| formula | symmetry | system | functional | result | observed |
|---|---|---|---|---|---|
| Ta | Im-3m, cubic | ε = +2% along [001], all other strain components zero | GGA-PBEsol | density of states within about 0.2 eV of the Fermi level 1.360 states/eV per atom; mean Fermi velocity 5.901 10⁵ m/s; Drude plasma energy (mean over directions) 8.882 eV; Drude plasma energy (in the basal plane) 8.959 eV; Drude plasma energy (along c) 8.725 eV; resistivity times mean free path, ρλ (mean over directions) 4.229 10⁻¹⁶ Ω m² | unstrained Ta (Im-3m): plasma energy = 6.2 eV, plasma energy = 7.2 eV (295 K, Drude fit) |
| Ba2SrWO6 | R-3, rhombohedral | vanadium incorporated on the W sublattice | r2SCAN with HSE06 band edges | unpaired electrons (charge +2) 1; unpaired electrons (charge +1) 0.00; unpaired electrons (charge -1) 0.00; unpaired electrons (charge -2) 1 | - |